Task: estimate the r2SCAN meta-GGA result for SrAg₃Ga₂ [P6/mmm].
Answer: atomic volume 20.9 Å3/atom

Q: What does HSE06 hybrid DFT give for AgCd₂AlSe₄ [Cm]?
A: The atomic volume is 27.0 Å3/atom.

Q: What does r2SCAN meta-GGA give for YbMn₂Sb₂ [P3̄m1]?
A: The atomic volume is 25.6 Å3/atom.
As measured, it has a volume of 26.35 Å³/atom (diffraction).

Task: estimate the PET-MAD-S 1.6 (machine-learned potential) result for TaNi₂Al [Fm3̄m] (-0.5% (001) biaxial strain).
Answer: atomic volume 13.0 Å3/atom

Task: estimate the r2SCAN+rVV10 result for H2SeO4 [P212121].
Answer: atomic volume 10.8 Å3/atom
Measurements on it find a volume of 11.54 Å³/atom (diffraction).

Q: What does r2SCAN+rVV10 give for MgBeTe2 [I-42d]?
A: The atomic volume is 27.4 Å3/atom.

Q: What does r2SCAN+rVV10 give for C₇H₈N₂O₃ [Pnma]?
A: The atomic volume is 8.7 Å3/atom.

Q: What does MACE-MPA-0 (machine-learned potential) give for MoCoPt6 [P4/mmm] (remark: not the ground state)?
A: The atomic volume is 15.1 Å3/atom.